Simulation summary

Crystal & Symmetry & System & Functional & Theoretical band gap [eV] & observed \\
\hline
barium zinc oxysulfide (BaZnOS) & #186 & - & DFT (PBEsol) & 2.34 & BaZnOS (orthorhombic): band gap 3.9 eV \\
Sr5PtAu & #11 & - & DFT (r2SCAN) & 0.00 & - \\
copper aluminum telluride (CuAlTe2) & #6 & - & hybrid DFT (HSE06) & 1.51 & CuAlTe2 (chalcopyrite, I-42d): band gap 2.06 eV (300 K) \\
copper tetracyanonickelate (CuNi(CN)4) & #63 & - & hybrid DFT (HSE06) & 3.83 & band gap 2.7 eV (powder, diffuse reflectance edge) \\
tetragonal palladium(II) oxide & - & - & hybrid DFT (HSE06) & 0.90 & band gap 1.0 eV \\
NaInGe2O6 & #15 & - & DFT (r2SCAN) & 2.66 & - \\
RbYHgO3 & P21/m & - & hybrid DFT (HSE06) & 3.71 & - \\
Sc2Zr2BiSb & #107 & - & DFT (r2SCAN) & 0.00 & - \\
BiMn7O12 & C2/m & - & hybrid DFT (HSE06) & 0.17 & - \\
Tl3Bi2InSe6 & C2/m & - & r2SCAN+rVV10 & 0.92 & - \\
RbB3O5 & P212121 & - & DFT (r2SCAN) & 6.09 & - \\
Sn3S2Cl2 & #12 & - & hybrid DFT (HSE06) & 1.34 & - \\
InGa3Al2As2Sb4 & #1 & P1 site ordering, fraction of unlike pairs = 36% & PBE0 & 1.50 & - \\
Ti2RuFeO6 & #8 & - & DFT (PBEsol) & 0.00 & - \\
Cu3VTe3Se & #160 & - & hybrid DFT (HSE06) & 1.10 & - \\
GdAg8Cd2AuGe4Te8Se8 & C2 & - & hybrid DFT (HSE06) & 1.00 & - \\